| Crystal | Symmetry | System | Method | Remark | Result | observed |
|---|---|---|---|---|---|---|
| Mn3Ta2Ti | P4/mmm | - | PET-OMat-S (machine-learned potential) | - | formation energy from the elements -0.30 eV atom⁻¹ | - |
| BeCdS2 | Pna21 | - | r2SCAN | - | max. longitudinal piezo coefficient e 0.25 C/m2; maximum longitudinal piezoelectric coefficient d33* 2.9 pC/N; max. shear d coefficient 6.3 pC/N; magnitude of the hydrostatic piezoelectric coefficient dh 0.7 pC/N; maximum longitudinal g coefficient 35.5 mV m/N; maximum k_t² 0.5 % | - |
| Ca2PdAu3 | Pmm2 | - | r2SCAN | - | bare Drude plasma energy 5.03 eV; minimum unscreened plasma energy over polarizations 4.38 eV; position of the lowest plasmon resonance 8.39 eV; fraction of incident sunlight absorbed by an opaque specimen 45 %; light transmittance τv of a 10 nm layer 42 %; hyperbolic spectral bandwidth Δ(ħω) 0.00 eV | - |
| Cu (001) in contact with CaWO4 (001) (scheelite structure) | - | - | r2SCAN+rVV10 | - | equilibrium interfacial distance d0 2.10 Å | - |
| RuScSr2O6 | C2/m | - | r2SCAN | without LO-TO splitting | top zone-centre optical mode 800 cm-1 | - |
| MoGaBa2O6 | I4/mmm | - | r2SCAN+U | - | me* (∥ ab) 2.3 m_0; conduction-band effective mass along c 1.3 m_0 | - |
| WRuO4 | P-421m | - | r2SCAN | - | net spin moment 0.00 μB/atom | - |
| ScK3Cl6 | R-3 | - | DD-RSH-CAM | - | theoretical largest gap near EF 8.773 eV; theoretical electronic gap between occupied and empty levels 8.773 eV | - |
| hexagonal boron nitride | - | nearest-neighbor N_B–Mg_B pair | HSE06 | Mg_B–N_B(-2) has rearranged away from the named sites; some electrons of Mg_B–N_B(-2) may be the host's own; the host may rearrange around Mg_B–N_B(-2); the host may rearrange around N_B(-1) | binding energy of the complex (Fermi energy at the conduction band edge, positive means attraction) 0.69 eV | - |
| CrFeB8 | Pmn21 | at 8 GPa | PBEsol | - | density of states within about 0.4 eV of the Fermi energy 0.245 states/eV per atom | - |
| AuTiSi2 | Cmcm | - | r2SCAN | - | interband ε2 at 0.5 eV 27; interband ε2 at 0.75 eV 26; interband ε2 at 1 eV 30; interband ε2 at 1.25 eV 28; interband ε2 at 1.5 eV 31; interband ε2 at 2 eV 27 | - |
| V2Nb3O6 | R3 | double counting: following, bands: r2scan, kelvin: 600, wavelength: 633 | r2SCAN+DMFT at 600 K with no U on the anions, paramagnetic, at long wavelengths | - | DMFT refractive index n in the long-wavelength limit 3.17 | - |
| ThCr2Si2-type Co2RbSe2 | - | - | r2SCAN | - | theoretical direct band gap 0.32 eV | - |
| TiV3C2Ge2 | P3m1 | - | PET-OMat-S (machine-learned potential) | - | isotropic shear modulus μ (Hill approximation) 109.2 GPa; Hill-averaged Young's modulus 270.7 GPa; elastic constant C11 295.2 GPa; elastic constant C12 106.3 GPa; elastic constant C13 114.1 GPa; elastic constant C33 297.2 GPa | - |
| Sn2AgNi2 | P3m1 | - | r2SCAN | - | formation energy from the elements -0.11 eV atom⁻¹ | - |
| YSi3N5 | P212121 | electron carriers | r2SCAN+SOC | - | max. power factor/τ (T = 300 K) 15 ×10¹⁰ W/(m K² s); max. power factor/τ (T = 600 K) 16 ×10¹⁰ W/(m K² s) | - |
| Zn4NiSc | P-6m2 | - | PBEsol | - | density of states within about 0.2 eV of the Fermi energy 0.508 states/eV per atom; isotropic shear modulus μ (Hill approximation) 59.01 GPa; Hill-averaged Young's modulus 151.0 GPa; elastic constant C11 185.4 GPa; elastic constant C12 80.63 GPa; elastic constant C13 67.69 GPa | - |
| Ta2C | Pbcn | - | r2SCAN | - | V/N 13.8 Å³ per atom | Ta2C (P-3m1): volume 13.77 Å³/atom (293 K, diffraction) |
| HfTe | P-6m2 | - | LDA | - | theoretical VBM–CBM gap 0.00 eV | - |
| MnCs2GeCl6 | Fm-3m | - | r2SCAN+U+rVV10 | - | V/N 27.6 Å³ per atom | - |
| cubic zirconium pyrophosphate | Pa-3 | - | HSE06 | - | high-frequency dielectric constant 2.61; real part of the refractive index 1.62; Δn 0.000; optical reflectivity at photon energies below Eg 0.055; electronic polarizability volume 12.7 Å³ per formula unit | - |
| Sc2YSiC | P4/mmm | - | r2SCAN | - | avg. Bader charge (Y) 1.62 e; avg. Bader charge (Sc) 1.53 e; avg. Bader charge (Si) -2.30 e; avg. Bader charge (C) -2.37 e | - |
| IrFe2Cr | I-4m2 | - | r2SCAN+SOC | - | magneto-crystalline anisotropy energy density K_MCA -2.64 MJ/m³; E_MAE -0.28 meV per magnetic atom; spin magnetisation 0.72 T | - |
| InRh4NbMg2 | P4/mmm | - | PBEsol | - | formation energy from the elements -0.55 eV atom⁻¹ | - |
| BaZnO2 | P3121 | Al on Zn's site | HSE06 | further charges may be stable | ε(0/1+) − Ev 3.91 eV; donor ionization energy (0/1+) 0.03 eV | - |
| Sr4Ga3 | P-3 | - | r2SCAN | - | C15 2.0 GPa | - |
| InAuS2 | P63/mmc | electron carriers | HSE06+SOC | - | Seebeck coefficient S at T = 300 K and doping concentration 1e+18 cm⁻³ -307 μV/K; Seebeck coefficient S at T = 300 K and doping concentration 1e+19 cm⁻³ -134 μV/K; Seebeck coefficient S at T = 300 K and doping concentration 1e+20 cm⁻³ -77 μV/K | - |
| C36 Fe2Sc | P63/mmc | - | r2SCAN | - | pressure shift rate of the highest-frequency vibrational mode 5.8 cm-1/GPa; mode Grüneisen parameter γ of the highest optical phonon 2.16; min. Grüneisen γ (modes ≥ 50 cm-1) 0.67; volumetric elastic modulus 114 GPa | - |
| Sr2ZnSbAs | Cmc21 | - | r2SCAN+rVV10 shifted to the HSE06 gap | - | RI at 589 nm (along a) 3.74; refractive index nb at 589 nm 3.52; index of refraction along c at a wavelength of 589 nm 3.77 | - |
| scandium niobate | C2/m | - | r2SCAN | - | principal component of the electric field gradient at the scandium site -0.88 ×10²¹ V/m²; ηQ(Sc) 0.92; size of the Sc NMR quadrupolar coupling CQ 4.69 MHz; frequency of the uppermost Sc NQR line 0.913 MHz; principal component of the electric field gradient at the niobium site 1.90 ×10²¹ V/m²; ηQ(Nb) 0.86 | - |
| IrRh12Fe3 | P4/mmm | - | r2SCAN | - | formation energy from the elements -0.08 eV atom⁻¹ | - |
| Mo15W | Cmmm | - | r2SCAN | - | real part of the dielectric function at 633 nm 3.9; imaginary part of the dielectric constant at a wavelength of 633 nm 32 | - |